Calculations on cubic ZnCoAl4O8 (zinc cobalt aluminum oxide) in #216 with r2SCAN+U yield a bulk modulus B_0 of 212 GPa.
Calculations on orthorhombic Y3Pt4Al4 intermetallic in #71 with DFT-r2SCAN yield a bulk modulus B_0 of 127 GPa.
With DFT-r2SCAN, we obtain for Ba2PdPtIn4 in Amm2 a bulk modulus B_0 of 48 GPa.
With DFT-r2SCAN, we obtain for Mn3CrS6 in R-3 a bulk modulus B_0 of 62 GPa.
With r2SCAN+U, we obtain for rhombohedral Mn2HfSnO6 (manganese hafnium tin oxide) in #146 a bulk modulus B_0 of 185 GPa.
Calculations on CaMg7Si8As16 in P1 with DFT-r2SCAN yield a bulk modulus B_0 of 62 GPa.
With SevenNet-l3i5 (machine-learned potential), we obtain for orthorhombic Sn2Pb3Si3 (tin lead silicide) in #38 a bulk modulus B_0 of 45 GPa.
Calculations on hexagonal ZrRh6Si4 (zirconium rhodium silicide) in #187 with DFT-r2SCAN yield a bulk modulus B_0 of 236 GPa.
Calculations on ScNbFeRu in P4mm with DFT-r2SCAN yield a bulk modulus B_0 of 162 GPa.
With DFT-r2SCAN, we obtain for hexagonal Ti6CoBi2 intermetallic in #189 a bulk modulus B_0 of 106 GPa.
With DFT-r2SCAN, we obtain for orthorhombic CrSn2 intermetallic in #70 a bulk modulus B_0 of 56 GPa.
With DFT-r2SCAN, we obtain for tetragonal FeAl intermetallic in #123 a bulk modulus B_0 of 110 GPa. In experiments on FeAl (Pm-3m), the bulk modulus is 152 GPa.
Calculations on Ca2SnS4 in Cm with r2SCAN+rVV10 yield a bulk modulus B_0 of 37 GPa.
With DFT-r2SCAN, we obtain for triclinic Li4P2O7 in #2 a bulk modulus B_0 of 58 GPa.
With r2SCAN+rVV10, we obtain for K2MgGeO4 in Pca21 a bulk modulus B_0 of 61 GPa.
Calculations on Sc2RuPt in P4/mmm with DFT-r2SCAN yield a bulk modulus B_0 of 156 GPa.
With r2SCAN+rVV10, we obtain for C6H4HgN4S2 in C2/c a bulk modulus B_0 of 15 GPa.
With PET-OMat-S (machine-learned potential), we obtain for tetragonal ordered Fe4CoSn0.5Ge0.5 in #139 a bulk modulus B_0 of 119 GPa.
Calculations on tetragonal Cs2Tl2PdSn2Te9 in #127 with r2SCAN+rVV10 yield a bulk modulus B_0 of 23 GPa.
Calculations on tetragonal Tl5Te3 (thallium telluride) in #140 with r2SCAN+rVV10 yield a bulk modulus B_0 of 32 GPa.
Calculations on Nb4AlC3 in P63/mmc with DFT-r2SCAN yield a bulk modulus B_0 of 226 GPa.
Calculations on ZnNi3O4 in Pm-3m with r2SCAN+U yield a bulk modulus B_0 of 208 GPa.
With rVV10, we obtain for rhombohedral Ca3Bi2Se6 (calcium bismuth selenide) in #166 a bulk modulus B_0 of 42 GPa.
Calculations on tetragonal PtPd2Mg intermetallic in #123 with DFT-PBEsol yield a bulk modulus B_0 of 171 GPa.
Calculations on SrCa2LaLuFe2Nb2As2N6S in I4mm with DFT-r2SCAN yield a bulk modulus B_0 of 97 GPa.
With r2SCAN+rVV10, we obtain for K2W6Se3S3 in P-3 a bulk modulus B_0 of 44 GPa.
With DFT-r2SCAN, we obtain for orthorhombic VNi2 intermetallic in #63 a bulk modulus B_0 of 229 GPa.
With PET-MAD-S 1.6+D3(BJ) (machine-learned potential), we obtain for trigonal Pt3Nb2S8 (platinum niobium sulfide) in #164 a bulk modulus B_0 of 23 GPa.
With PET-OMat-S (machine-learned potential), we obtain for MgSmZn in P-62m a bulk modulus B_0 of 49 GPa.
Calculations on rhombohedral CsMnCl3 (cesium manganese chloride) in #166 with r2SCAN+U+rVV10 yield a bulk modulus B_0 of 25 GPa.
Calculations on Ni6AlSn in P4/mmm with DFT-r2SCAN yield a bulk modulus B_0 of 192 GPa.
With revPBE, we obtain for hexagonal WB4 (tungsten boride) in #194 a bulk modulus B_0 of 288 GPa. In experiments on WB4 (hexagonal hP10, P63/mmc), the bulk modulus is 262.5 GPa (single crystal, 295 K, single-crystal X-ray diffraction under pressure to 54 GPa).